Computed values

- CuAu-ordered AlGaN2: PET-OMAD-S (machine-learned potential) coefficient of linear expansion at room temperature averaged over the three principal axes 3.632 ppm/K, Grüneisen parameter at room temperature 0.811, constant-pressure heat capacity at room temperature 66.80 J/(mol K), S at 298.15 K 54.72 J/(mol K)
- thortveitite (Sc2Si2O7) (C2/m, No. 12): PET-OMAD-S (machine-learned potential) coefficient of linear expansion at room temperature averaged over the three principal axes 1.777 ppm/K, Grüneisen parameter at room temperature 0.351, constant-pressure heat capacity at room temperature 186.2 J/(mol K), S at 298.15 K 167.4 J/(mol K) [experiment: linear thermal expansion coefficient 5.37 10⁻⁶/K (ceramic, 298 to 1723 K)]
- A15 Nb3Bi: PBEsol coefficient of linear expansion at room temperature averaged over the three principal axes 7.679 ppm/K, Grüneisen parameter at room temperature 1.884, constant-pressure heat capacity at room temperature 97.48 J/(mol K), S at 298.15 K 136.32 J/(mol K)
- HfTe2 (P-3m1, No. 164): PET-OMAD-S (machine-learned potential) coefficient of linear expansion at room temperature averaged over the three principal axes 16.07 ppm/K, Grüneisen parameter at room temperature 0.887, constant-pressure heat capacity at room temperature 73.95 J/(mol K), S at 298.15 K 132.03 J/(mol K)
- YSc3S4 (Pm-3m, No. 221): PET-OMAD-S (machine-learned potential) coefficient of linear expansion at room temperature averaged over the three principal axes 12.15 ppm/K, Grüneisen parameter at room temperature 1.836, constant-pressure heat capacity at room temperature 182.96 J/(mol K), S at 298.15 K 211.44 J/(mol K)
- PdAl2 (Fm-3m): PET-OMAD-S (machine-learned potential) coefficient of linear expansion at room temperature averaged over the three principal axes 6.377 ppm/K, Grüneisen parameter at room temperature 1.052, constant-pressure heat capacity at room temperature 68.55 J/(mol K), S at 298.15 K 83.13 J/(mol K)
- perovskite Ti3AlC: PET-OMAD-S (machine-learned potential) coefficient of linear expansion at room temperature averaged over the three principal axes 5.869 ppm/K, Grüneisen parameter at room temperature 1.105, constant-pressure heat capacity at room temperature 101.85 J/(mol K), S at 298.15 K 104.15 J/(mol K)
- perovskite KZnF3 (Pm-3m): PET-OMAD-S (machine-learned potential) coefficient of linear expansion at room temperature averaged over the three principal axes 15.79 ppm/K, Grüneisen parameter at room temperature 1.296, constant-pressure heat capacity at room temperature 115.35 J/(mol K), S at 298.15 K 151.90 J/(mol K) [experiment: linear thermal expansion coefficient 15 10⁻⁶/K (295 K, X-ray diffraction)]
- TiNb2Al9 (P-3m1, No. 164): r2SCAN coefficient of linear expansion at room temperature averaged over the three principal axes 10.44 ppm/K, Grüneisen parameter at room temperature 1.686, constant-pressure heat capacity at room temperature 272.4 J/(mol K), S at 298.15 K 282.5 J/(mol K)
- Y2Tl2Te3S (Cm): PBEsol coefficient of linear expansion at room temperature averaged over the three principal axes 17.92 ppm/K, Grüneisen parameter at room temperature 1.492, constant-pressure heat capacity at room temperature 198.96 J/(mol K), S at 298.15 K 378.24 J/(mol K)
- SnPt3O8 (C2/m, No. 12): PBEsol coefficient of linear expansion at room temperature averaged over the three principal axes 5.289 ppm/K, Grüneisen parameter at room temperature 1.211, constant-pressure heat capacity at room temperature 216.4 J/(mol K), S at 298.15 K 204.1 J/(mol K)
- KYTe2 (R-3m, No. 166): PET-OMAD-S (machine-learned potential) coefficient of linear expansion at room temperature averaged over the three principal axes 19.52 ppm/K, Grüneisen parameter at room temperature 1.427, constant-pressure heat capacity at room temperature 99.96 J/(mol K), S at 298.15 K 177.48 J/(mol K)
- Te (C2, No. 5): PBEsol coefficient of linear expansion at room temperature averaged over the three principal axes 14.37 ppm/K, Grüneisen parameter at room temperature 1.128, constant-pressure heat capacity at room temperature 24.89 J/(mol K), S at 298.15 K 48.76 J/(mol K) [experiment: Te (P3121): Grüneisen parameter 1.28 (thermodynamic), heat capacity 25.5 J/(mol K) (273 to 373 K, mean over range), standard entropy 49.7 J/(mol K) (298.15 K, evaluated compilation); Te (hexagonal, P3121): linear thermal expansion coefficient 16.8 10⁻⁶/K]
- Cu2TlGaSe4 (I-4, No. 82): r2SCAN coefficient of linear expansion at room temperature averaged over the three principal axes 9.375 ppm/K, Grüneisen parameter at room temperature 1.026, constant-pressure heat capacity at room temperature 192.80 J/(mol K), S at 298.15 K 318.24 J/(mol K)
- rhombohedral GeSe: PET-OMAD-S (machine-learned potential) coefficient of linear expansion at room temperature averaged over the three principal axes 25.46 ppm/K, Grüneisen parameter at room temperature 1.493, constant-pressure heat capacity at room temperature 50.06 J/(mol K), S at 298.15 K 81.52 J/(mol K) [experiment: GeSe (Pnma): heat capacity 49.9 J/(mol K) (298 K), standard entropy 78.2 J/(mol K) (298 K)]
- CsCl-type TiRu: PBEsol coefficient of linear expansion at room temperature averaged over the three principal axes 6.377 ppm/K, Grüneisen parameter at room temperature 1.672, constant-pressure heat capacity at room temperature 46.16 J/(mol K), S at 298.15 K 52.36 J/(mol K)